Computed values

When AgInTe2 (I-42d) is measured, the longitudinal speed of sound is 3.125 km/s (polycrystal, 295 K, ultrasonic pulse-echo). Within MACE-MPA-0 (machine-learned potential), AgInTe$_2$ (Amm2, No. 38) is found to have a polycrystalline shear modulus in the Voigt-Reuss-Hill approximation of 7.72 GPa, a VRH-averaged elastic modulus E of 21.49 GPa, an ω$_{max}$(Γ) of the simulation cell of 169.5 1/cm, an E − E(I$\bar{4}$2d ordering) of 57.60 meV/atom, a Poisson's ratio (Hill) of 0.392 and a polycrystalline P-wave velocity of 2.780 km s⁻¹. Nb5TaSn2 (P-4m2) was studied in PET-OMAD-S (machine-learned potential), where its polycrystalline shear modulus in the Voigt-Reuss-Hill approximation equals 52.02 GPa, its VRH-averaged elastic modulus E equals 140.6 GPa, its second-order elastic constant C$_{11}$ equals 260.4 GPa, its second-order elastic constant C$_{12}$ equals 110.3 GPa, its second-order elastic constant C$_{13}$ equals 106.0 GPa and its second-order elastic constant C$_{33}$ equals 253.7 GPa.